GaInSeS (space group P-3m1) was studied in r2SCAN+rVV10, where its rate of change of the band gap with pressure equals -17.0 meV/GPa, its calculated V(dE_g/dV) equals 0.47 eV, its calculated rate of change of the minimum vertical gap with the natural logarithm of volume equals 0.47 eV and its bulk modulus equals 27.8 GPa.
Within r2SCAN+rVV10, BaTeSe3 (space group Pnma) is found to have a rate of change of the band gap with pressure of -61.2 meV/GPa, a calculated V(dE_g/dV) of 1.74 eV, a calculated rate of change of the minimum vertical gap with the natural logarithm of volume of 1.03 eV and a bulk modulus of 28.4 GPa.
Within DFT (r2SCAN), CuLuB5O10 (space group Ibam) is found to have a rate of change of the band gap with pressure of -9.5 meV/GPa, a calculated V(dE_g/dV) of 1.03 eV, a calculated rate of change of the minimum vertical gap with the natural logarithm of volume of 1.05 eV, a volume dependence of the magnetic moment, ∂ln m/∂ln V of 0.06 and a bulk modulus of 108 GPa.
mullite-type Fe4Bi2O9 was studied in r2SCAN+U, where its rate of change of the band gap with pressure equals -10.4 meV/GPa, its calculated V(dE_g/dV) equals 0.91 eV, its calculated rate of change of the minimum vertical gap with the natural logarithm of volume equals 0.78 eV, its volume dependence of the magnetic moment, ∂ln m/∂ln V equals 0.06 and its bulk modulus equals 87.0 GPa. In experiments on it, the bulk modulus is 74 GPa (X-ray diffraction in a diamond anvil cell).